Simulation summary

- Ag2Al2Se3S [C2], (001) surface, ending in Se over Al, from the bulk band edges: DFT-HSE06 surface ionization energy 6.54 eV
- Hf<sub>3</sub>Sr<sub>2</sub>O<sub>8</sub> [C2/m], Hf monovacancy, Wyckoff site 4h, x = 0, y = 0.26, z = 0.5, growth conditions giving the lowest defect formation energy: r²SCAN with HSE06 band edges formation energy with Fermi level in mid gap 2.79 eV
- CuK<sub>2</sub>Te<sub>2</sub> [C2/m]: r²SCAN+rVV10 interband ε2 (0.5 eV) 8.8, interband ε2 (0.75 eV) 14, interband ε2 (1 eV) 6.4, interband ε2 (1.25 eV) 10, interband ε2 (1.5 eV) 1.5, interband ε2 (2 eV) 0.17
- Ga<sub>3</sub>Be<sub>4</sub>Ge<sub>2</sub>As<sub>3</sub>Te<sub>4</sub> [P222<sub>1</sub>], (110) slab: r²SCAN+rVV10 surface energy 0.69 J/m²
- SrMg7Al5 [Imm2]: DFT-r2SCAN states at the Fermi level per eV per atom of its element (Sr 4d) 0.50, states at the Fermi level per eV per atom of its element (Al 3p) 0.37
- Ni<sub>4</sub>Hf<sub>3</sub>Sb<sub>4</sub> [I-42m]: DFT-r2SCAN bulk modulus 122 GPa
- PtSn4-type Sn<sub>4</sub>Ir: DFT-PBEsol volume 22.8 Å³ per atom; vs measured: Sn4Ir (I41/acd): volume 22.66 Å³/atom (diffraction)
- Ag<sub>5</sub>Sr [P6/mmm]: DFT-HSE06 lowest optical phonon at the zone centre (negative if imaginary) 49.07 cm⁻¹
- ZrSiO<sub>4</sub> [I4<sub>1</sub>/amd], pair made of a N atom occupying an O lattice site and a La atom occupying a Zr lattice site: DFT-HSE06 (remark: La_Zr–N_O(+5) may not be converged; the host may rearrange around La_Zr–N_O(+5); N_O(+5) can rearrange into a lower defect; N_O(+5) may not be converged; the host may rearrange around N_O(+5)) binding energy (positive if they attract) (Fermi level at the valence band's top) 0.85 eV
- ThCe<sub>4</sub>N<sub>5</sub>H<sub>4</sub> [I-4]: DFT-r2SCAN theoretical least direct gap 0.19 eV, theoretical band gap with spin-orbit coupling 0.18 eV
- ZnRh<sub>2</sub>Np<sub>2</sub> [P4/mbm]: PET-OMat-S (machine-learned potential) shear modulus (Hill average) 24.23 GPa, Young's modulus (Hill average) 67.69 GPa, elastic constant C11 133.7 GPa, elastic constant C12 87.42 GPa, elastic constant C13 100.6 GPa, elastic constant C33 141.7 GPa
- AlGaPd<sub>2</sub>Sr [P4/nmm]: DFT-r2SCAN theoretical band gap 0.00 eV